Calculated properties

crystal, space group, case, functional, remark, result, expt.
Cs₂TlTeSe, "P2₁/m, No. 11", -, r²SCAN+rVV10, -, Drude plasma energy ħΩ_p 2.41 eV; root mean square (RMS) electron velocity on the Fermi surface 8.29 ×10⁵ m/s; resistivity–mean free path product (ρλ) 70.3 ×10⁻¹⁶ Ω m²; plasma frequency along the direction where it is lowest 0.12 eV; Drude plasma energy (maximum over directions) 4.16 eV; resistivity–mean free path product along the best axis 23.5 ×10⁻¹⁶ Ω m², -
ordered BaSe₀.₇₅S₀.₂₅, "I4/mmm, No. 139", -, r²SCAN+rVV10, -, V/N 35.2 Å3/atom, -
MgY₃Ir₂, "P4/mmm, No. 123", -, hybrid DFT (HSE06), -, calculated energy gap 0.00 eV, -
K₄InBr₄Cl, "I4/m, No. 87", -, r²SCAN+rVV10, -, formation energy -1.77 eV per atom, -
YZr₂Zn₃, "P4/mmm, No. 123", -, DFT (r2SCAN), -, intensity reflection coefficient at 450 nm 50 %; intensity reflection coefficient at 550 nm 55 %; intensity reflection coefficient at 633 nm 52 %; intensity reflection coefficient at 650 nm 52 %, -
F-43m ZnTe(110) on R-3c LaAlO3(11-20), -, -, r²SCAN+rVV10, -, work of separation W_sep 0.69 J/m²; closest atomic contact across the interface 1.97 Å; interfacial dipole 0.90 eV, -
BaYF₅, "P4/mmm, No. 123", -, DFT (LDA), -, calculated minimum direct band gap 6.535 eV, -
trirutile-type MgBi₂O₆, -, -0.5% biaxial strain in the (001) plane, CAM-B3LYP, -, calculated minimum direct band gap 4.020 eV, "unstrained MgBi2O6 (P42/mnm): band gap = 1.8 eV (powder, optical band gap)"
Li₂AgMnCl₆, "P1, No. 1", -, hybrid DFT (HSE06), -, calculated band gap in one spin channel 5.44 eV, -
AlGa4NP4, P1, -2.4% biaxial strain in the (001) plane, hybrid DFT (HSE06), -, calculated minimum direct band gap 2.448 eV; ΔE vs. the undeformed cell 13.39 meV atom⁻¹; mean biaxial stress (tension positive) -4.998 GPa, -
Ti₆FeTe₂, "P-62m, No. 189", -, DFT (r2SCAN), "metallic, and in good metals electrons carry most of the heat", K/G 1.89; longitudinal speed of sound 5.65 km/s; transverse speed of sound 3.15 km/s; average elastic wave velocity vm 3.50 km/s; θD 403 K; amorphous limit of the lattice thermal conductivity 0.99 W m-1 K-1, -
Sc2Rh3Sn2, R3m, -, DFT (r2SCAN), -, modulus of rigidity (G) 70.1 GPa; modulus of elasticity 181 GPa; Poisson's ratio 0.29; density 8.29 g/cc; incompressibility K 143 GPa; Ranganathan–Ostoja-Starzewski anisotropy index 0.02, -
calcium pentahydridoaluminate (CaAlH₅), "P2₁/c, No. 14", conduction-band electrons, HSE06 + SOC, -, thermopower at 600 K for a doping level of 1e+18 cm⁻³ -548 uV/K; thermopower at 600 K for a doping level of 1e+19 cm⁻³ -351 uV/K; thermopower at 600 K for a doping level of 1e+20 cm⁻³ -166 uV/K, -
Cr2CoB2, Immm, -, DFT (r2SCAN), -, avg. spin mag. moment per Cr (own + induced) 1.44 μ_B, -
Zr₂Pd₃P₃, "Pnma, No. 62", -, DFT (r2SCAN), -, modulus of rigidity (G) 53 GPa; modulus of elasticity 143 GPa, -
IrPdPt₆, "P4/mmm, No. 123", 193Ir Mössbauer parameters, DFT (r2SCAN), -, Ir isomer shift δ (vs. Ir metal) -0.71 mm/s, -
La8IrSe4S3, R-3m, -, r²SCAN+rVV10, -, bare intraband plasma frequency ħω_p 1.85 eV; smallest principal value of unscreened ħω_p 1.79 eV; first (lowest) plasmon energy 11.48 eV; solar absorptance αs (opaque) 56 %; visible light transmittance of a 10 nm film 70 %; spectral width of the hyperbolic regime 0.00 eV, -
Na5Li3Br8, R-3m, -, DFT (r2SCAN), -, in-plane (ab) electron effective mass 0.35 m_e; effective mass of electrons along the crystallographic c axis 0.34 m_e, -
Ba₂NiIr₃O₁₂, "C2/m, No. 12", -, r²SCAN+U, -, average Bader charge of Ba 1.70 e; average Bader charge of Ni 1.55 e; average Bader charge of Ir 2.18 e; average Bader charge of O -0.96 e, -
Pt₆Sn₂B, "Fm-3m, No. 225", (3 1 1) surface, DFT (r2SCAN), -, E_vac − EF 4.89 eV, -
MgTa2Pt9, P4/mmm, -, DFT (r2SCAN), -, Drude plasma energy ħΩ_p 2.03 eV; root mean square (RMS) electron velocity on the Fermi surface 5.90 ×10⁵ m/s; resistivity–mean free path product (ρλ) 79.4 ×10⁻¹⁶ Ω m²; plasma frequency along the direction where it is lowest 2.01 eV; Drude plasma energy (maximum over directions) 2.08 eV; resistivity–mean free path product along the best axis 69.1 ×10⁻¹⁶ Ω m², -
La₂Ni₃PdSn₄, "P-4m2, No. 115", -, DFT (r2SCAN), -, calculated energy gap 0.00 eV, -
Zr3HfSi4, Pm, -, MACE-MPA-0 (machine-learned potential), -, lowest zone-centre optic mode frequency (negative when imaginary) 103.5 cm⁻¹, -
Ba₃CeRe₂N₈, "P-3m1, No. 164", -, DFT (r2SCAN), -, stiffness coefficient c11 152 GPa; stiffness coefficient c12 51.8 GPa; stiffness coefficient c13 44.1 GPa; stiffness coefficient c33 189 GPa; stiffness coefficient c44 33.0 GPa; stiffness coefficient c14 -10.0 GPa, -